| formula | symmetry | case | functional | result | expt. |
|---|---|---|---|---|---|
| SrCa$_2$N$_2$ | P$\bar{3}$m1 | T = 300 K | r²SCAN | lattice thermal conductivity along the a axis 3.3 W/m-K; lattice thermal conductivity along [010] 3.3 W/m-K; lattice part of the thermal conductivity along c 3.1 W/m-K | - |
| VO$_2$ (vanadium(IV) oxide) | P$\bar{1}$ | T = 300 K | r2SCAN+U | lattice thermal conductivity along the a axis 3.7 W/m-K; lattice thermal conductivity along [010] 5.0 W/m-K; lattice part of the thermal conductivity along c 4.5 W/m-K | VO2 (P21/c): thermal conductivity 3.5 W/(m K) (polycrystal, 99% dense, 295 K, laser flash) |
| ordered InAs$_{0.75}$P$_{0.25}$ | Pmm2 | T = 600 K | r2SCAN+rVV10 | lattice thermal conductivity along the a axis 11 W/m-K; lattice thermal conductivity along [010] 11 W/m-K; lattice part of the thermal conductivity along c 10 W/m-K | - |
| Gd3CdAlS7 | P63 | at 600 K | r²SCAN | lattice component of thermal conductivity (κ$_l$) 0.84 W/m-K; lattice thermal conductivity κ$_l$ in the absence of isotopic disorder 0.85 W/m-K; polycrystalline lattice thermal conductivity (100 nm grain size) 0.74 W/m-K; lattice thermal diffusivity 0.45 mm²/s; C$_V$ 1.86 MJ/(m³ K); C$_v$-weighted anharmonic phonon linewidth as % of frequency 5.8 | - |
| Ga$_2$AlCrS$_6$ | C2/c | T = 600 K | r²SCAN | lattice component of thermal conductivity (κ$_l$) 3.1 W/m-K; lattice thermal conductivity κ$_l$ in the absence of isotopic disorder 3.1 W/m-K; polycrystalline lattice thermal conductivity (100 nm grain size) 1.9 W/m-K; lattice thermal diffusivity 1.4 mm²/s; C$_V$ 2.12 MJ/(m³ K); C$_v$-weighted anharmonic phonon linewidth as % of frequency 4.9 | - |
| CuCdAlTe$_3$ | Cm | T = 300 K | r2SCAN+rVV10 | lattice component of thermal conductivity (κ$_l$) 5.5 W/m-K; lattice thermal conductivity κ$_l$ in the absence of isotopic disorder 5.6 W/m-K; polycrystalline lattice thermal conductivity (100 nm grain size) 2.6 W/m-K; lattice thermal diffusivity 4.1 mm²/s; C$_V$ 1.34 MJ/(m³ K); C$_v$-weighted anharmonic phonon linewidth as % of frequency 1.5 | - |
| CuBSeS | I212121 | at 600 K | r²SCAN | lattice thermal conductivity along the a axis 3.0 W/m-K; lattice thermal conductivity along [010] 3.0 W/m-K; lattice part of the thermal conductivity along c 3.6 W/m-K | - |
| BaLa2IrO6(O2) | P2/m | at 300 K | r²SCAN | lattice thermal conductivity along the a axis 3.0 W/m-K; lattice thermal conductivity along [010] 3.8 W/m-K; lattice part of the thermal conductivity along c 2.5 W/m-K | - |